Simulation summary

Zr2PtNiGe2 [R3m, No. 160] by CAM-B3LYP => bulk elastic modulus 159 GPa
BiZn2AlTe2 [P3m1, No. 156] by r²SCAN+rVV10 => bulk elastic modulus 49 GPa
CsBeSb [P-6m2, No. 187] by PBEsol => bulk elastic modulus 32 GPa
Y8TiN6 [R-3, No. 148] by PBEsol => bulk elastic modulus 105 GPa
Sr2TeS [R-3m] by r²SCAN+rVV10 => bulk elastic modulus 44 GPa
Ti2Ni2Ga [P4/mbm, No. 127] by r2SCAN => bulk elastic modulus 164 GPa
C8H10K2O10 [P21/c, No. 14] by r²SCAN+rVV10 => bulk elastic modulus 29 GPa
Cu(IO3)2·2H2O [P21/c, No. 14] by r²SCAN+rVV10 => bulk elastic modulus 35 GPa
YHf2Pt2 [I4/mmm, No. 139] by r2SCAN => bulk elastic modulus 135 GPa
SrIr2 [P63/mmc, No. 194] by r2SCAN => bulk elastic modulus 162 GPa; vs expt.: SrIr2 (cubic Laves phase C15 (MgCu2 type), Fd-3m): bulk modulus 148.7 GPa
Nb2AuAl [I4/mmm] by r2SCAN => bulk elastic modulus 174 GPa
Cd2HgZn3O6 [P3m1, No. 156] by MACE-MPA-0 (machine-learned potential) => bulk elastic modulus 104 GPa
OsRuN4 [Pmn21], 2 + 2 superlattice by r2SCAN => bulk elastic modulus 348 GPa
BaZr4S8 [R-3m] by r2SCAN => bulk elastic modulus 41 GPa
rock-salt TaC by PBE+D3 => bulk elastic modulus 341 GPa; vs expt.: bulk modulus 330 GPa (298 K, isothermal)
Zr2Pd4ZnAl [P-3m1, No. 164] by r2SCAN => bulk elastic modulus 155 GPa
PbTe3 [P21/m, No. 11] by r²SCAN+rVV10 => bulk elastic modulus 22 GPa
B2 LaIn by WC => bulk elastic modulus 55 GPa
LiGe [P4/mmm] by r2SCAN => bulk elastic modulus 53 GPa
Cs3Fe2F9 [P63/mmc, No. 194] by r²SCAN+U => bulk elastic modulus 25 GPa
AgZn7Al4 [P-3m1, No. 164] by r2SCAN => bulk elastic modulus 90 GPa
RbCaF3 [Pm-3m], on the r2SCAN structure by RPA => bulk elastic modulus 55 GPa; vs expt.: bulk modulus 50.33 GPa (perovskite, 298 K, adiabatic, ultrasonic pulse)
Ga2TaSbO8 [Cmmm, No. 65] by r2SCAN => bulk elastic modulus 218 GPa
WRu5Si4 [P4/mmm, No. 123] by MACE-MPA-0 (machine-learned potential) => bulk elastic modulus 314 GPa
WFeCoSi [F-43m, No. 216] by PBEsol => bulk elastic modulus 270 GPa
ordered Ta1.5Nb2.5Pt [Amm2, No. 38] by PBEsol => bulk elastic modulus 208 GPa
Nb3O7F [Cm, No. 8] by r2SCAN => bulk elastic modulus 178 GPa
Pr3CBr5 [C2/m] by r²SCAN+rVV10 => bulk elastic modulus 30 GPa
Cu3MgSi4O12 [P2/m] by r²SCAN+U => bulk elastic modulus 46 GPa
312 MAX phase Ti3GeC2 by LAK => bulk elastic modulus 184 GPa; vs expt.: bulk modulus 197 GPa (powder, diamond-anvil X-ray diffraction)
ScTiCo4Al2 [P4/mmm, No. 123] by r2SCAN => bulk elastic modulus 146 GPa
Na5LiB6O12 [P1, No. 1] by r2SCAN => bulk elastic modulus 160 GPa